Computed values

r2SCAN+U run on U₂Ra₂O₇ in #74 finished: enthalpy of formation = -3.47 eV/atom
r2SCAN run on IrZr₆Se₂ in #189 finished: ρ × λ (worst axis) = 51.5 ×10⁻¹⁶ Ω m²
Boltzmann equation in r2SCAN run on VO2(B) in C2/m (remark: without scattering by electrons or spins) finished: max/min LTC anisotropy at 300 K (DFT-r2SCAN + BTE) = 1.35, smallest principal value of the lattice thermal conductivity tensor at 300 K from the Boltzmann transport equation with r²SCAN = 7.29 W/(m·K), r²SCAN-calculated mean κph at 300 K = 8.26 W/(m·K) [observed: VO2 (P21/c): thermal conductivity 3.5 W/(m K) (polycrystal, 99% dense, 295 K, laser flash)]
r2SCAN with spin–orbit coupling run on SnAg₂F₆ in #136, p-type conduction (remark: The undoped crystal's own electrons and holes change the coefficient by 10 μV/K or more up to 10¹⁸ per cm³ at 900 K, and the second set's often at heavier doping and lower temperature too. Those values hang on the gap, and on giving electrons and holes the same relaxation time. r2SCAN usually makes a gap too narrow. HSE06 gives these bands a gap of 3.17 eV; The holes are so heavy that they may hop rather than move in bands, which the calculation assumes) finished: thermoelectric power (TEP) at 600 K with doping of 1e+18 per cubic centimetre = 840 uV/K, thermoelectric power (TEP) at 600 K with doping of 1e+19 per cubic centimetre = 641 uV/K, thermoelectric power (TEP) at 600 K with doping of 1e+20 per cubic centimetre = 443 uV/K, thermoelectric power (TEP) at 600 K with doping of 1e+21 per cubic centimetre = 243 uV/K
LDA run on MgAgBi in P4/nmm finished: mean density of states in a window of roughly ±0.2 eV centred on EF = 0.212 states/eV per atom
r2SCAN run on Cr₃MnNa₃S₈ in #166 finished: density-of-states mass of conduction electrons = 0.81 m0, effective DOS Nc (T = 300 K) = 1.8e+19 cm⁻³, gap to the next-higher conduction band in the same spin channel = 0.72 eV, absolute energy difference between the majority- and minority-spin conduction band edges = 0.81 eV, hole effective mass mh* = 5.8 m0, hole DOS effective mass = 7.8 m0
r2SCAN run on Fe6CoPt5 in Immm finished: main component Vzz of the EFG tensor at Co = 1.39 ×10²¹ V/m², quadrupole asymmetry parameter for cobalt = 0.45, absolute value of eQV_zz/h at the cobalt nucleus = 14.1 MHz, highest ν_NQR(Co) = 2.95 MHz
r2SCAN+rVV10 run on P-43m Cu3TaSe4(110) on Fm-3m CaF2(110) finished: interfacial work of separation = 0.529 J/m^2, shortest interatomic distance across the interface = 1.94 Å
PBEsol run on PtCo₄Ti in #216, Co-site Ni (Ni_Co), substituted fraction x = 1/16 finished: mean density of states in a window of roughly ±0.4 eV centred on EF = 1.300 states/eV per atom, electron spin polarization in an energy window around EF = -58.48 %, total spin moment ms of the cell = 20.73 μB, max. atomic spin moment ms = 1.496 μB
r2SCAN run on PtCo₂Nb in #123 finished: net magnetization = 0.24 μB/atom
HSE06 with spin–orbit coupling run on ordered Cd₀.₅Zn₀.₅O in #31, n-type conduction finished: maximum power factor per unit relaxation time (PF/τ) at 300 K = 1.8 ×10¹⁰ W/(m K² s), maximum power factor per unit relaxation time (PF/τ) at 600 K = 4.9 ×10¹⁰ W/(m K² s), maximum power factor per unit relaxation time (PF/τ) at 900 K = 8.9 ×10¹⁰ W/(m K² s)
r2SCAN+rVV10 run on Mo₃Cs₂As₃ in #187, (10-10) surface plane, top layer half a layer of Cs, then As and, on the other side, top layer half a layer of Cs, then Cs finished: surface energy averaged over both terminations = 0.43 J/m^2, mean tensile surface stress τ (in-plane average) = 0.3 N/m
r2SCAN run on In₈PdSc₂ in #123 finished: spectral width of the hyperbolic regime = 0.00 eV, average interband ε₂ between 800 and 2500 nm = 44
r2SCAN+rVV10 run on RbLiTcBr6 in P-31c finished: mean atoms-in-molecules (AIM) basin volume for Rb = 29.2 Å3, mean atoms-in-molecules (AIM) basin volume for Li = 3.7 Å3, mean atoms-in-molecules (AIM) basin volume for Tc = 13.9 Å3, mean atoms-in-molecules (AIM) basin volume for Br = 37.8 Å3
r2SCAN run on Ga₃Rb in #119 finished: maximum polar-mode LO frequency ωLO = 270 cm⁻¹
r2SCAN run on Ti₇Sr₂O₁₆ in #148 finished: per-axis rms displacement of Sr atoms from equilibrium at 298 K = 0.067 Å, per-axis rms displacement of Ti atoms from equilibrium at 298 K = 0.070 Å, per-axis rms displacement of O atoms from equilibrium at 298 K = 0.073 Å
r2SCAN run on HfSrBaGeO₆ in #216 finished: bulk elastic modulus = 183 GPa
r2SCAN run on PdRh₂Sc₆ in #69 finished: net magnetization = 0.37 μB/atom
r2SCAN run on Ga₄Ni₂CoCa in #166 finished: V/N = 15.6 Å^3/atom
PBEsol run on Ac₂SeH₄ in #166 finished: θD from elastic constants = 291.7 K
r2SCAN run on Zn₃Ir₂RhZr₃ in #189 finished: V/N = 16.7 Å^3/atom
rev-vdW-DF2 run on MoTi₃ in #63 (remark: doubtful: it includes the strain energy of another functional's geometry) finished: enthalpy of formation = -0.04 eV/atom
r2SCAN run on Sr2Pd3Al9 in C2/c finished: enthalpy of formation = -0.60 eV/atom
r2SCAN+rVV10 run on LiBaCeSe3 in Cmcm finished: main component Vzz of the EFG tensor at Li = -0.046 ×10²¹ V/m², quadrupole asymmetry parameter for lithium = 0.25, absolute value of eQV_zz/h at the lithium nucleus = 0.044 MHz, highest ν_NQR(Li) = 0.022 MHz, main component Vzz of the EFG tensor at Ba = -3.00 ×10²¹ V/m², quadrupole asymmetry parameter for barium = 0.57
PET-OMat-S (machine-learned potential) run on MgGeN₂ in #160 finished: lowest zone-center optical phonon frequency (negative if imaginary) = 145.6 cm⁻¹, average lattice thermal conductivity at 300 K = 43.55 W/(m·K), basal-plane (⊥ c) lattice thermal conductivity at T = 300 K = 47.17 W/(m·K), c-axis component of the lattice thermal conductivity tensor at 300 K = 36.30 W/(m·K), isotopically pure lattice thermal conductivity κ_pure at 300 K, averaged over x, y and z = 48.75 W/(m·K)
r2SCAN run on YPd4Ga6 in P-6m2 finished: unscreened Drude plasma energy = 5.22 eV, minimum Drude plasma frequency over polarization directions = 4.54 eV, lowest bulk plasmon energy = 13.56 eV, −Re(ε)/Im(ε) at a wavelength of 633 nm = 0.73, αs (opaque sample) = 30 %, visible light transmittance of a 10 nm film = 27 %
ensemble Monte Carlo (on r2SCAN's valleys corrected by HSE06, with an input set by hand) run on MgCdSn2As4 in I-4, bands: hse06, direction: fastest, kelvin: 300, field: 100, length: 50, height: 0.42 (remark: with an input chosen by hand) finished: electron peak velocity v_peak = 2.04 10⁷ cm/s, electric field to reach 90% of the maximum electron drift velocity = 2.9 kV/cm, electron peak-velocity field = 4.0 kV/cm, percentage fall in electron velocity from its maximum on doubling the field = 36 %, electron vd (100 kV/cm) = 0.53 10⁷ cm/s, average energy per electron in an electric field of 100 kV/cm = 0.678 eV
HSE06 run on ordered Sn₀.₅Ge₀.₅O₂ in #14, temperature: 300 finished: κph at 300 K along the most thermally conductive direction, from the BTE at the HSE06 level = 27.15 W/(m·K), average lattice thermal conductivity without isotope scattering at 300 K from the Boltzmann transport equation using HSE06 = 21.34 W/(m·K), four-phonon scattering fraction for heat-carrying phonons at 300 K (BTE, HSE06) = 2.9 %, mean free path above which phonons carry half of the heat at 300 K (Boltzmann transport, HSE06) = 62.0 nm, κ_lat (a axis, 300 K, HSE06 BTE) = 27.14 W/(m·K), lattice thermal conductivity κb at 300 K from HSE06 BTE calculations = 17.24 W/(m·K)
r2SCAN run on Ir₄LaSrGe₄ in #123 finished: mean atoms-in-molecules (AIM) basin volume for Sr = 17.4 Å3, mean atoms-in-molecules (AIM) basin volume for La = 20.6 Å3, mean atoms-in-molecules (AIM) basin volume for Ir = 21.1 Å3, mean atoms-in-molecules (AIM) basin volume for Ge = 16.4 Å3
PBEsol run on MgCa₅ in #123 finished: lowest zone-center optical phonon frequency (negative if imaginary) = 73.88 cm⁻¹, ρab (phonon-limited, 300 K) = 16.09 micro-ohm cm, phonon resistivity ρph parallel to c at T = 300 K = 16.44 micro-ohm cm, electron-phonon coupling constant λ = 0.202, electronic MFP λe (T = 300 K) = 10.23 nm
r2SCAN run on Ta15Ru in Pm-3m finished: 5d-projected local density of states at the Fermi level per eV per tantalum atom = 0.98, 4d-projected local density of states at the Fermi level per eV per ruthenium atom = 0.59
PBEsol run on FeCuSb, (11-20) slab, ca. 8 Å thick finished: net magnetization = 0.79 μB/atom